compound & symmetry & system & experiment & functional & result \\
\hline
BaPbTi2O6 & I4mm & - & - & HSE06 & calculated bandgap 3.25 eV \\
Co9O10 & P-1 & - & - & r2SCAN+U & ΔHf -1.14 eV/atom \\
HfZrSe4 & Pc & +2% biaxial strain in the (010) plane & - & PET-OMat-S (machine-learned potential) & strain energy 7.797 meV per atom; half-trace of the in-plane stress tensor (compression negative) 2.613 GPa \\
(NO2)ClF4 & C2/m & - & - & r2SCAN+D4 & calculated bandgap 2.39 eV \\
Ba2ZrSnO6 & P4/mmm & - & - & PBE & Hill-averaged shear modulus GH 89.81 GPa; Young's modulus (Voigt–Reuss–Hill average) 222.8 GPa; elastic stiffness c11 263.9 GPa; elastic stiffness c12 87.82 GPa; elastic stiffness c13 79.65 GPa \\
zinc selenide & - & biaxial ε∥ = -0.75%, (001) plane & unstrained ZnSe (F-43m): thermal conductivity 18 W/(m K) (polycrystal, CVD); unstrained ZnSe (cubic, F-43m): thermal conductivity 18 W/(m K) (single crystal); unstrained ZnSe (sphalerite, F-43m): thermal conductivity 19 W/(m K) & PBEsol & average κL at 300 K 19.51 W/(m·K); in-plane (⊥ c) lattice thermal conductivity at 300 K 19.55 W/(m·K); κL along the c axis at 300 K 19.43 W/(m·K); average κL at 300 K (isotopically pure) 20.54 W/(m·K) \\
PdBi & Cm & - & PdBi (P63/mmc): volume 22.04 Å³/atom (diffraction) & r2SCAN & cell volume per atom 21.5 Å^3/atom \\
AgSnF6 & P-1 & - & - & PBE & net spin moment 0.00 Bohr magnetons per atom \\